Calculated properties

## hexagonal LaCu2(0001)/orthorhombic Sr2GeSe4(100) interface
r2SCAN+rVV10 results
remark: this method failed a lab check: work of separation
work per unit area to separate the interface into two free surfaces: 1.81 J m-2

## LaLu3S6 [P21/m]
r2SCAN meta-GGA results
splitting of the top two valence bands: 0.34 eV

## MnRu5Al4 [P4/mmm]
DFT-LDA results
near-Fermi-level density of states (DOS, window half-width ≈ 0.2 eV): 0.768 states/eV per atom
spin polarization around the Fermi energy: 23.01 %
maximum local spin moment: 2.346 μ_B

## Ti2AgN [Pmmn]
r2SCAN meta-GGA results
worst-axis resistivity scaling figure of merit ρ_0 × λ: 44.0 ×10⁻¹⁶ Ω m²

## Al4N3As [Pmm2], on the lattice of Ga4N3As
r2SCAN meta-GGA results
mean nearest-neighbour distance: 2.018 Å
average first-shell bond length around the Al site: 1.990 Å

## Nb6FeRu5 [C2/m]
r2SCAN meta-GGA results
mean Bader basin volume V_Bader of Nb: 13.6 Å3
mean Bader basin volume V_Bader of Fe: 13.6 Å3
mean Bader basin volume V_Bader of Ru: 18.4 Å3

## Ca8Ga2Sn [C2/m]
r2SCAN meta-GGA results
G-modulus: 16.8 GPa
E-modulus: 41.7 GPa
Poisson's ratio (μ): 0.25
crystal density: 2.77 g/cm³
bulk modulus (K): 26.2 GPa
universal anisotropy index A^U: 1.5

## BaCaTa2O7 [Immm], conduction-band electrons
r2SCAN + spin-orbit coupling results
largest ratio of power factor to scattering time at 300 K with a thermopower of at least 100 μV/K in magnitude: 7.4 ×10¹⁰ W/(m K² s)

## 4H-SiC(000-1)/WSi2 interface
r2SCAN with HSE06 band edges results
remark: this method failed its lab check
electron Schottky barrier: 1.64 eV
hole Schottky barrier: 1.49 eV

## Ni5SnSb [P4/mmm]
r2SCAN meta-GGA results
Drude plasma energy ħΩ_p: 3.86 eV
Fermi-surface rms average of v_F: 3.95 ×10⁵ m/s
resistivity–mean free path product (ρλ): 13.7 ×10⁻¹⁶ Ω m²
lowest plasma frequency ω_p: 3.56 eV
largest principal value of ω_p: 4.40 eV
product of bulk resistivity and mean free path (ρ_0λ) along the optimal axis: 10.6 ×10⁻¹⁶ Ω m²

## MgMn3TiO8 [P1]
HSE06 hybrid DFT results
magnitude of the largest Mn magnetic moment within atomic spheres: 3.29 μ_B

## L12 TaRh3 [Pm-3m]
r2SCAN meta-GGA results
differential Raman cross section per unit volume of the strongest line: 0 ×10⁻⁹ per cm per sr
total Raman efficiency S_tot: 0 ×10⁻⁹ per cm per sr

## RbK(BH4)2 [R-3m]
r2SCAN meta-GGA results
maximum phonon frequency: 2398 1/cm
zone-center wavenumber ν_LO of the highest longitudinal mode: 2398 1/cm
average phonon frequency ⟨ω⟩: 958 1/cm
Debye temperature from the first moment of the phonon density of states: 1839 K
width of the largest phonon bandgap: 1087 1/cm
zero-point energy correction: 178.3 meV atom⁻¹

## Cu3PS4 [Pmn21], V on Cu's site, site 2a at 0 0.15 0
r2SCAN with HSE06 band edges results
trap level E_t − E_v (-1/-2): 2.18 eV
trap depth E_c − E_t (-1/-2): 0.06 eV

## BaMn2Ge2 [I4/mmm]
GGA-PBEsol results
near-Fermi-level density of states (DOS, window half-width ≈ 0.2 eV): 0.607 states/eV per atom
spin polarization around the Fermi energy: -47.72 %
maximum local spin moment: 2.265 μ_B
experimental value: ordered moment = 3.66 μB (for Mn, 2 K, neutron powder diffraction)

## BaWN3 [C2/m]
r2SCAN meta-GGA results
remark: has imaginary modes; without LO-TO splitting
maximum zone-center phonon frequency (no LO-TO splitting): 1300 1/cm